Q: What does PBEsol+DMFT give for V4ZnC2As [P-6m2]?
A: The electronic heat capacity coefficient γ is 10.880 mJ/(mol K²).

Q: What does harmonic phonons (r²SCAN+U, with PBEsol+U's Born charges) give for orthorhombic dysprosium orthoferrite (DyFeO3)?
A: The ratio of the lowest phonon gap's upper edge to its lower (1 if there is no gap) by r2SCAN+U is 1.06, the zero-point energy by r2SCAN+U is 61.4 meV per atom, the vibrational entropy at 298 K by r2SCAN+U is 101.5 J/(mol K) and the harmonic heat capacity at 298 K by r2SCAN+U is 99.0 J/(mol K).

Task: estimate the PBEsol result for GaB2NSb2 [#156].
Answer: lowest optical phonon at the zone centre (negative if imaginary) 69.13 cm⁻¹, mean linear thermal expansion coefficient at 300 K 7.324 10⁻⁶/K, thermal expansion coefficient across the c axis at 300 K 8.641 10⁻⁶/K, thermal expansion coefficient along the c axis at 300 K 4.690 10⁻⁶/K, mean Grüneisen parameter at 300 K 1.154 and heat capacity at constant pressure at 300 K 115.74 J/(mol K)

Q: What does r²SCAN+U give for ZnNiFe4O8 [#160]?
A: The vibrational entropy (50 K) is 11 J/(mol K), the vibrational entropy (100 K) is 52 J/(mol K), the vibrational entropy (200 K) is 158 J/(mol K), the vibrational entropy (298 K) is 255 J/(mol K), the vibrational entropy (600 K) is 468 J/(mol K) and the vibrational entropy (1000 K) is 638 J/(mol K).

Q: What does r²SCAN give for ScMgAuGa [#216]?
A: The energy above hull is 28 meV/atom, the cohesive energy is 3.64 eV/atom, the states at Fermi level is 0.29 per eV per atom, the unenhanced Sommerfeld coefficient is 2.80 mJ/(mol K²), the density is 7.65 g/cm³ and the formation energy with spin-orbit coupling is -0.649 eV/atom.

Task: estimate the r²SCAN result for HfZrPt [#62].
Answer: energy above hull 0.0 meV/atom, cohesive energy 6.75 eV/atom, states at Fermi level 0.62 per eV per atom, unenhanced Sommerfeld coefficient 4.41 mJ/(mol K²), density 12.51 g/cm³ and formation energy with spin-orbit coupling -0.858 eV/atom

Q: What does r²SCAN give for HfNb2Ga [#63]?
A: The energy above hull is 41 meV/atom, the cohesive energy is 5.83 eV/atom, the states at Fermi level is 0.80 per eV per atom, the unenhanced Sommerfeld coefficient is 7.56 mJ/(mol K²), the density is 9.82 g/cm³ and the formation energy with spin-orbit coupling is -0.316 eV/atom.

Q: What does PBEsol+DMFT give for Ta3Mo [#63] (in the V3Mo lattice)?
A: The electronic heat capacity coefficient γ is 7.504 mJ/(mol K²).

Task: estimate the r²SCAN result for MgRhSi [#129].
Answer: energy above hull 79 meV/atom, cohesive energy 4.61 eV/atom, states at Fermi level 0.41 per eV per atom, unenhanced Sommerfeld coefficient 2.88 mJ/(mol K²) and density 5.28 g/cm³

When TaGe2 (P6222) is measured, the volume is 15.79 Å³/atom (diffraction) and the density is 11.392 g/cm³ (CrSi2 type, X-ray density).
Q: What does r²SCAN give for CrSi2-type tantalum digermanide (TaGe2)?
A: The volume at 300 K is 16.19 Å³/atom, the density at 300 K is 11.16 g/cm³, the static bulk modulus is 162 GPa, the bulk modulus at 0 K is 159 GPa, the bulk modulus at 300 K is 156 GPa and the heat capacity at constant pressure at 300 K is 72.6 J/(mol K).

Task: estimate the PBEsol+DMFT result for PtPd [#187].
Answer: electronic heat capacity coefficient γ 9.188 mJ/(mol K²)

In the lab, FeAsS (P21/c) shows a linear thermal expansion coefficient of 10.3 10⁻⁶/K (300 to 673 K, in situ synchrotron X-ray diffraction), a heat capacity of 70.17 J/(mol K) (arsenopyrite, 273 to 373 K, mean over 0-100 C) and a standard entropy of 68.49 J/(mol K) (298.15 K, integrated low-temperature calorimetric heat capacity).
Q: What does r²SCAN give for iron arsenic sulfide (FeAsS) [#14]?
A: The lowest optical phonon at the zone centre (negative if imaginary) is 148.4 cm⁻¹, the mean linear thermal expansion coefficient at 300 K is 7.537 10⁻⁶/K, the mean Grüneisen parameter at 300 K is 1.403, the heat capacity at constant pressure at 300 K is 64.11 J/(mol K) and the entropy at 298.15 K is 61.62 J/(mol K).

Q: What does r²SCAN give for ScCrB4 [Pbam]?
A: The energy above hull is 0.0 meV/atom, the cohesive energy is 6.12 eV/atom, the states at Fermi level is 0.04 per eV per atom, the unenhanced Sommerfeld coefficient is 0.60 mJ/(mol K²) and the density is 4.32 g/cm³.

Q: What does r²SCAN, harmonic, at constant volume give for Hf4BN2 [Cmcm]?
A: The harmonic heat capacity at 298 K by r2SCAN is 144.2 J/(mol K).

Q: What does r²SCAN give for YbAu2 [#139]?
A: The energy above hull is 0.0 meV/atom, the cohesive energy is 3.78 eV/atom, the states at Fermi level is 1.49 per eV per atom, the unenhanced Sommerfeld coefficient is 10.53 mJ/(mol K²), the density is 15.07 g/cm³ and the formation energy with spin-orbit coupling is -0.844 eV/atom.

Q: What does r²SCAN give for Sc3FeAl3Sn2 [#189]?
A: The energy above hull is 48 meV/atom, the cohesive energy is 4.30 eV/atom, the states at Fermi level is 0.11 per eV per atom, the unenhanced Sommerfeld coefficient is 2.43 mJ/(mol K²), the density is 4.88 g/cm³ and the formation energy with spin-orbit coupling is -0.516 eV/atom.

Q: What does PBEsol+DMFT give for NbNi8 (100) [#139] (3.7 Å slab)?
A: The electronic heat capacity coefficient γ is 104.49 mJ/(mol K²).

Task: estimate the r²SCAN result for Au7In2SnSb2 [#12].
Answer: energy above hull 104 meV/atom, cohesive energy 3.12 eV/atom, states at Fermi level 0.31 per eV per atom, unenhanced Sommerfeld coefficient 8.9 mJ/(mol K²), density 11.93 g/cm³ and formation energy with spin-orbit coupling -0.029 eV/atom

Task: estimate the PBEsol result for Y6In2O [Fm-3m].
Answer: lowest optical phonon at the zone centre (negative if imaginary) 59.29 cm⁻¹, mean linear thermal expansion coefficient at 300 K 11.45 10⁻⁶/K, mean Grüneisen parameter at 300 K 1.374, heat capacity at constant pressure at 300 K 222.84 J/(mol K) and entropy at 298.15 K 349.56 J/(mol K)

Task: estimate the r²SCAN result for NbV4W [F-43m].
Answer: energy above hull 0.0 meV/atom, cohesive energy 5.59 eV/atom, states at Fermi level 0.26 per eV per atom, unenhanced Sommerfeld coefficient 3.66 mJ/(mol K²), density 9.14 g/cm³ and formation energy with spin-orbit coupling -0.075 eV/atom

Q: What does r²SCAN give for Ca8Pt2Au3 [Cmmm]?
A: The energy above hull is 56 meV/atom, the cohesive energy is 3.69 eV/atom, the states at Fermi level is 0.54 per eV per atom, the unenhanced Sommerfeld coefficient is 16.5 mJ/(mol K²), the density is 6.11 g/cm³ and the formation energy with spin-orbit coupling is -0.742 eV/atom.

Q: What does r²SCAN+rVV10 give for RbAg2SnCl8 [P-1]?
A: The energy above hull is 77 meV/atom, the cohesive energy is 2.89 eV/atom, the states at Fermi level is 0.14 per eV per atom, the unenhanced Sommerfeld coefficient is 4.0 mJ/(mol K²), the density is 3.74 g/cm³ and the formation energy with spin-orbit coupling is -1.123 eV/atom.

Q: What does r²SCAN give for VFeCo2 [#123]?
A: The energy above hull is 147 meV/atom, the cohesive energy is 4.74 eV/atom, the states at Fermi level is 0.75 per eV per atom, the unenhanced Sommerfeld coefficient is 7.12 mJ/(mol K²) and the density is 8.28 g/cm³.

Task: estimate the PBEsol+DMFT result for BaMnRhP2 [F222].
Answer: electronic heat capacity coefficient γ 8.470 mJ/(mol K²)

Task: estimate the PBEsol+DMFT result for Ir4CoAl5 [#123] (+2.4% isotropic strain within the (001) plane).
Answer: electronic heat capacity coefficient γ 8.65 mJ/(mol K²)

Q: What does PBEsol+DMFT give for ScRuAl5 [#123]?
A: The electronic heat capacity coefficient γ is 6.118 mJ/(mol K²).

Task: estimate the PBEsol+DMFT result for ScRu2Bi [Fm-3m].
Answer: electronic heat capacity coefficient γ 1.008 mJ/(mol K²)

Q: What does r²SCAN give for La2Zn5Sn [#63]?
A: The energy above hull is 1 meV/atom, the cohesive energy is 2.83 eV/atom, the states at Fermi level is 0.47 per eV per atom, the unenhanced Sommerfeld coefficient is 8.80 mJ/(mol K²), the density is 6.96 g/cm³ and the formation energy with spin-orbit coupling is -0.522 eV/atom.

Task: estimate the r²SCAN result for Cu6Sn5 with antimony occupying 1 out of 10 tin sites.
Answer: volume change on forming from the elements -6.37 %, heat of formation -0.0290 eV/atom and energy above competing phases 0.0134 eV/atom

Task: estimate the r²SCAN+rVV10 result for PtF6 [Pnma].
Answer: energy above hull 0.0 meV/atom, cohesive energy 2.88 eV/atom, states at Fermi level 0.88 per eV per atom, unenhanced Sommerfeld coefficient 14.63 mJ/(mol K²), density 5.77 g/cm³ and formation energy with spin-orbit coupling -1.296 eV/atom

Task: estimate the PBEsol+DMFT result for RuFeCo4 [Pmmm].
Answer: electronic heat capacity coefficient γ 42.942 mJ/(mol K²)

Q: What does r²SCAN give for Sr2Pt5Si3 [Ibam]?
A: The energy above hull is 19 meV/atom, the cohesive energy is 5.57 eV/atom, the states at Fermi level is 0.36 per eV per atom, the unenhanced Sommerfeld coefficient is 8.5 mJ/(mol K²), the density is 10.86 g/cm³ and the formation energy with spin-orbit coupling is -0.946 eV/atom.